Computed values

r2SCAN+rVV10 gives Ga1 La1 Se5 Sr2 [Cmc21, orthorhombic] a n(Se 4p) per atom summed over filled states of 4.9 and a DOS-weighted average of E − E_VBM over occupied Se 4p states of -1.59 eV.
optB88-vdW gives C6H10Cl4N4Pd [P-1] a calculated band gap of 1.85 eV.
r2SCAN gives Nb1 Ni2 Zn1 [P4/mmm, tetragonal] a bulk resistivity at room temperature of 12.5 μΩ-cm.
PBEsol predicts that NaAlSbH [P63mc] has an elastic modulus C13 of 12.49 GPa, an elastic modulus C33 of 33.89 GPa, an elastic modulus C44 of 14.04 GPa, a Poisson's ratio (Voigt–Reuss–Hill average) of 0.233, a polycrystalline longitudinal sound velocity of 4.055 km s⁻¹ and a polycrystalline transverse sound velocity of 2.393 km s⁻¹.
HSE06 predicts that Al1 Ga1 In4 N6 [Pm, monoclinic] (+1% uniaxial strain along [100]) has a min. optical phonon freq. at Γ (imag. as negative) of 81.90 cm⁻¹.
r2SCAN+rVV10 gives Zr2Co2SnTe [P-4m2] a K0 of 145 GPa.
r2SCAN+rVV10 gives At5 Cs4 K1 [I4/mmm, tetragonal] an E_hull of 46 meV/atom, a density ρ of 4.67 g cm⁻³ and a ΔHf (incl. SOC) of -1.434 eV atom⁻¹.
r2SCAN gives As1 C1 Mn1 V1 [P-3m1, trigonal] an atomic volume of 11.8 Å³ per atom.
r2SCAN predicts that B3 Mn1 Ti1 [Cmcm, orthorhombic] has a main component Vzz of the EFG tensor at Ti of -1.32 ×10²¹ V/m², an EFG asymmetry parameter η at the Ti site of 0.84, a size of the Ti NMR quadrupolar coupling CQ of 7.89 MHz, a position of the highest-frequency peak in the titanium NQR spectrum of 1.56 MHz, a main component Vzz of the EFG tensor at Mn of -2.65 ×10²¹ V/m² and an EFG asymmetry parameter η at the Mn site of 0.86.
r2SCAN gives Mo2 Ni5 Pt2 [C2/m, monoclinic] a density of states at the Fermi energy of 1.01 per eV per atom.
r2SCAN predicts that Ba2 O6 Rh1 Y1 [Fm-3m, cubic] has a Rh local moment of 0.93 μB and an O local moment of 0.13 μB.
r2SCAN+rVV10 shifted to the HSE06 gap gives Cs3NdTm2Se6 [C2/m] (remark: 4f levels left out) a direct absorption edge (α = 1 μm⁻¹) of 3.28 eV, a calculated onset–gap separation (E_onset − E_gap) of 0.71 eV, a direct absorption edge (α = 10 μm⁻¹) of 3.38 eV, a direct absorption coefficient at 589 nm of 0.00 per μm and an ideal solar cell efficiency η (thickness L = 0.5 μm, direct absorption) of 2.0 %.
r2SCAN gives lanthanum indate [P21/m, monoclinic] a size of the In NMR quadrupolar coupling CQ of 285 MHz and a position of the highest-frequency peak in the indium NQR spectrum of 46.1 MHz.
r2SCAN predicts that GeSn6C [P3m1] (+1.2% biaxial strain in the (0001) plane) has a calculated band gap of 0.00 eV.
r2SCAN+rVV10 gives Sr3LaSb3 [Cc] a La–Sb nearest-neighbor distance of 3.22 Å and a Sr–Sb nearest-neighbor distance of 3.28 Å.
r2SCAN predicts that VCoB [Cmcm] has a smallest boron–boron separation d_min of 1.74 Å, a Co–B nearest-neighbor distance of 2.20 Å and a V–B nearest-neighbor distance of 2.22 Å.
r2SCAN predicts that As6 Ru7 U4 [Im-3m, cubic] has a size of the spin moment per uranium atom with spin-orbit interaction included of 1.75 μB.
r2SCAN predicts that Cd3 F12 Na1 Rb4 [Im-3m, cubic] has an EFG asymmetry parameter η at the Cd site of 0.00.
r2SCAN+SOC gives Bi2 Sb1 Sc6 Te3 [C2/m, monoclinic] (-4.5% biaxial strain in the (001) plane, other dimensions held) an electronic DOS in a window of about ±0.4 eV centered on the Fermi energy of 0.493 states/eV per atom, a strain energy per atom of 53.01 meV/atom and a ⟨σ∥⟩ (tension positive) of -7.981 GPa.
PBEsol gives Al1 Ir1 Ta1 Tc1 [F-43m, cubic] an atomic volume of 14.7 Å³ per atom.
r2SCAN with independent particles and G0W0's gap, at long wavelengths gives Dy2S3 [R-3c] a static birefringence Δn (IPA) of 0.031 and a static refractive index in the independent-particle approximation of 2.26.
HSE06 predicts that a defect pair of Al replacing Ge and Y replacing Ge in quartz-type germania (remark: Al_Ge–Y_Ge can rearrange into a lower defect; the host may rearrange around Al_Ge–Y_Ge(+2); shallow levels aren't counted) has a highest thermodynamically stable charge state of 2 e.
Experiment gives Fe4N (P-43m) a volume of 10.89 Å³/atom (diffraction). r2SCAN gives γ′-tetrairon nitride an atomic volume of 10.9 Å³ per atom.
r2SCAN gives Tb3GaO6 [Cmc21] a refractive index for light polarized along the a axis of 1.967, a refractive index for light polarized along the b axis of 1.962 and an index of refraction for c-polarized light of 1.999.
r2SCAN gives Co1 P1 Ta4 [P4/mcc, tetragonal] a Ta 5d PDOS at EF (states/eV/Ta atom) of 0.52, a Co 3d PDOS at EF (states/eV/Co atom) of 0.51 and a P 3p PDOS at EF (states/eV/P atom) of 0.031.
r2SCAN gives orthorhombic TiNiSi [Pnma] a root-mean-square displacement of Ti along one axis at 298 K of 0.062 Å, a root-mean-square displacement of Ni along one axis at 298 K of 0.063 Å and a root-mean-square displacement of Si along one axis at 298 K of 0.063 Å.
Experimentally, MgF2 (P42/mnm) has a band gap of 12.4 eV (reflectance). QSGW with the vertex gives rutile magnesium fluoride [P42/mnm, tetragonal] (on the r2SCAN structure) a calculated smallest valence-to-conduction band separation at the same k-point of 13.75 eV.
AMSET without the carriers' screening of phonons (r2SCAN's bands fitted to HSE06's, with spin-orbit coupling) predicts that stannite copper zinc germanium sulfide [I-42m, tetragonal] has a fraction of electron scattering due to polar phonons in the pure crystal at 600 K of 92 %, an n-type power factor anisotropy at 600 K (AMSET, best-axis peak over worst-axis value at the same doping) of 1.6, an n-type PF_max at 600 K (AMSET, best axis) of 11.9 μW/(cm K²), an electrical conductivity σ calculated with AMSET for 10¹⁹ cm⁻³ electron doping at 600 K of 132 S/cm and a μe (n = 10¹⁹ cm⁻³, 600 K, AMSET) of 82 cm²/(V s).
r2SCAN gives HfTa3C2 [Pm] a calculated band gap of 0.00 eV.
r2SCAN+rVV10 predicts that Bi4 Cu2 La1 O12 Sr3 [P1, triclinic] has an elastic constant C11 of 144 GPa, an elastic constant C12 of 53.4 GPa, an elastic constant C13 of 31.8 GPa, an elastic constant C22 of 132 GPa, an elastic constant C23 of 28.6 GPa and an elastic constant C33 of 81.0 GPa.
r2SCAN+U predicts that As3 Fe4 O16 [P-43m, cubic] has a DOS effective mass md* of the conduction band of 19 m_0, an effective density of states at the conduction band edge at 300 K of 2.1e+21 cm⁻³, a CB1–CB2 separation within the CBM spin channel of 0.00 eV, a valence band DOS mass of 26 m_0, a Nv at 300 K of 3.3e+21 cm⁻³ and a valence-band separation Ev1 − Ev2 within the VBM spin channel of 0.00 eV.
r2SCAN predicts that P7 Ru12 Sc2 [P-6, hexagonal] has a ρλ figure of merit along the worst transport axis of 52.8 ×10⁻¹⁶ Ω m².